Calculated properties

We ran DFT (r2SCAN) on La3Ca [P4/mmm] and found that its volume is 39.4 Å³/atom.
We ran r2SCAN+U on KCuPO4·H2O [P2_1/c] and found that its volume is 12.0 Å³/atom. In experiments on KCuPO4·H2O (P21/c), the volume is 11.99 Å³/atom (diffraction).
We ran DFT (r2SCAN) on NiTaTi [Fmmm] and found that its volume is 15.0 Å³/atom.
We ran DFT (r2SCAN) on GaNiLa2O6 [C2/m] (spins antiparallel between neighbouring (110) planes) and found that its volume is 11.6 Å³/atom.